Calculated properties

At the PBEsol level, Ruddlesden–Popper Sr3V2O7 (space group I4/mmm) (+3.6% uniaxial strain along [100]) shows a magnetization M of 0.00 μB/atom.

According to PBE+U, Ba2CoWO6 (space group Fm-3m) (remark: in its own antiferromagnetic order) has a magnetization M of 0.00 μB/atom. As measured, it has a saturation moment per atom of 0.21 μB (in a saturating field, 1.6 K, pulsed-field magnetization).

At the r2SCAN+rVV10 level, Tl2ScNpSe4 (space group P2/m) shows a magnetization M of 0.00 μB/atom.

According to r2SCAN, Y6Ir17 (space group P-6m2) has a magnetization M of 0.00 μB/atom.

At the PBEsol level, Y3Co7Ni2 (space group R-3m) shows a magnetization M of 0.63 μB/atom.

At the r2SCAN level, MoAg8Ge7Si8P24 (space group Cm) (remark: the magnetic order is undecided) shows a magnetization M of 0.00 μB/atom.

At the HSE06 level, SrY4GeTe5 (space group C2/m) shows a magnetization M of 0.00 μB/atom.

At the r2SCAN level, yttrium iron garnet (YIG) shows a magnetization M of 1.25 μB/atom. In the lab, it shows a saturation moment per atom of 0.25 μB (garnet, approximate value).

According to r2SCAN, CeNi2Ge2 (space group I4/mmm) has a magnetization M of 0.00 μB/atom.

At the r2SCAN level, CrNi2Ir (space group P42/mmc) shows a magnetization M of 0.00 μB/atom.

According to BEEF-vdW, Tl2TiFCl4 (space group P4/mmm) has a magnetization M of 0.12 μB/atom.

According to WC, USAs (space group P4/nmm) has a magnetization M of 0.74 μB/atom. When it is measured, the saturation moment per atom is 0.39 μB (4.2 K, spontaneous moment from easy-axis magnetisation).